| Compound | Symmetry | System | Theory | Emission energy E_em of Mn²⁺ [eV] |
|---|---|---|---|---|
| cubic CaY2O4 | Fd-3m, cubic | - | a hybrid's calculation of manganese's light (HSE06 ΔSCF on r²SCAN+U's structure, scaled to measurement) | 2.543 |
| orthorhombic CaMgSnS4 | Pnma, orthorhombic | - | a hybrid's calculation of manganese's light (HSE06 ΔSCF on r²SCAN+U's structure, scaled to measurement) | 1.64 |
| rhombohedral Zn3In2F8 | R-3m, rhombohedral | - | a hybrid's calculation of manganese's light (HSE06 ΔSCF on r²SCAN+U's structure, scaled to measurement) | 2.041 |
| olivine-type CaYGaO4 | Pnma, orthorhombic | ion: Mn2+ | a hybrid's calculation of manganese's light (HSE06 ΔSCF on r²SCAN+U's structure, scaled to measurement) | 1.7 |